Simulation summary

CsH₄I₃ in C2/m, No. 12; r2SCAN+rVV10; E_above_hull: 31 meV/atom; atomisation energy per atom: 2.26 eV/atom; D_calc: 3.50 g/cm3; formation enthalpy with spin-orbit coupling: -0.443 eV/atom
Sc-Ag-Au compound Sc₃Ag₂Au in P4/mmm, No. 123; r2SCAN; ε_1 at 633 nm: -2.7; imaginary dielectric function ε_2(633 nm): 5.8
CdIn₂S₄ (cadmium indium sulfide) in I4̄2m, No. 121, lattice parameters set to CdIn₂Se₄ values; r2SCAN; min. optical phonon freq. at Γ (imag. as negative): 68.66 cm-1; average electronic part of the relative permittivity: 5.160; mean long-wavelength refractive index: 2.272; vs expt.: unstrained CdIn2S4 (Fd-3m): refractive index 2.55; unstrained CdIn2S4 (Fd-3m): electronic permittivity 6.5
MgTi2O5 in Cmc21, electrons; HSE06 + spin-orbit coupling; Seebeck coefficient at 300 K and a carrier concentration of 1e+18 cm⁻³: -673 μV/K; Seebeck coefficient at 300 K and a carrier concentration of 1e+19 cm⁻³: -474 μV/K; Seebeck coefficient at 300 K and a carrier concentration of 1e+20 cm⁻³: -278 μV/K; Seebeck coefficient at 300 K and a carrier concentration of 1e+21 cm⁻³: -93 μV/K
K₃PuO₄(OH)₂·2H₂O in P2₁/c, No. 14; r2SCAN; m*_DOS (electrons): 14 m_0; N_c at 300 K: 1.3e+21 cm⁻³; ΔE to next CB (same spin): 0.00 eV; energy offset to the CBM of the other spin channel: 0.06 eV; hole DOS effective mass: 30 m_0; VB effective density of states at 300 K: 4.2e+21 cm⁻³
HgMgTe (Hg content 62.5%)/HgCdTe (Hg content 56.25%) heterostructure, coherently strained to (001)-oriented Hg₀.₆₂₅Mg₀.₃₇₅Te; HSE06 + spin-orbit coupling; conduction band discontinuity ΔE_c (positive if higher in Hg₀.₅₆₂₅Cd₀.₄₃₇₅Te): -0.275 eV; valence band discontinuity ΔE_v (positive if higher in Hg₀.₆₂₅Mg₀.₃₇₅Te): -0.196 eV; calculated bandgap of Hg₀.₆₂₅Mg₀.₃₇₅Te: 0.784 eV; calculated bandgap of Hg₀.₅₆₂₅Cd₀.₄₃₇₅Te: 0.312 eV
ordered Mg₀.₅Cd₀.₅Te in P4̄m2, No. 115, Al dopant on a Mg site (Al_{Mg}), Δμ at the growth limit of lowest defect ΔH_f; r2SCAN+rVV10 with HSE06 band edges; formation energy (E_F = E_g/2): -0.01 eV
Fm-3m Ca(110) on P213 OsSi(110); r2SCAN+rVV10; shortest interatomic distance across the interface: 2.81 Å; potential step due to the interface dipole: -2.46 eV
CsCuZnTe₂ (cesium copper zinc telluride) in Cmme, No. 67; r2SCAN + spin-orbit coupling; valence-band spin splitting: 0.00 meV; valence-band spin-splitting strength α_v: 0.00 eV Å; spin splitting of the conduction band: 0.00 meV; conduction-band spin-splitting coefficient α: 0.00 eV Å
LuInGa in P-6m2; HSE06; density of states N(E) averaged over approximately E_F ± 0.2 eV: 0.344 states/eV per atom; Fermi velocity averaged over the Fermi surface: 6.798 10⁵ m/s; VRH shear modulus G: 31.08 GPa; Hill Young's modulus E_H: 80.97 GPa; Poisson's ratio ν_H in the Hill approximation: 0.302; longitudinal wave speed c_L in a polycrystal: 3.477 km/s
W₂MoSe₄S₂ in P3m1, No. 156; r2SCAN + spin-orbit coupling (remark: The undoped crystal's own electrons and holes change the coefficient by 10 μV/K or more up to 10¹⁸ per cm³ at 600 K and up to 10¹⁹ at 900 K, and the second set's often at heavier doping and lower temperature too. Those values, of which some even have their sign reversed, hang on the gap, and on giving electrons and holes the same relaxation time. r2SCAN usually makes a gap too narrow. HSE06 gives these bands a gap of 0.84 eV); intrinsic a-axis conductivity normalised by the relaxation time τ at 300 K: 2e-05 ×10¹⁸ per Ω m s; intrinsic a-axis conductivity normalised by the relaxation time τ at 600 K: 0.019 ×10¹⁸ per Ω m s; intrinsic a-axis conductivity normalised by the relaxation time τ at 900 K: 0.23 ×10¹⁸ per Ω m s
AlN (aluminum nitride), Zr dopant on an Al site neighboring a Si dopant on an Al site (Zr_{Al}–Si_{Al}); PBE0; (2+/+) level relative to the valence band maximum: 4.28 eV; (+/0) level relative to the valence band maximum: 5.11 eV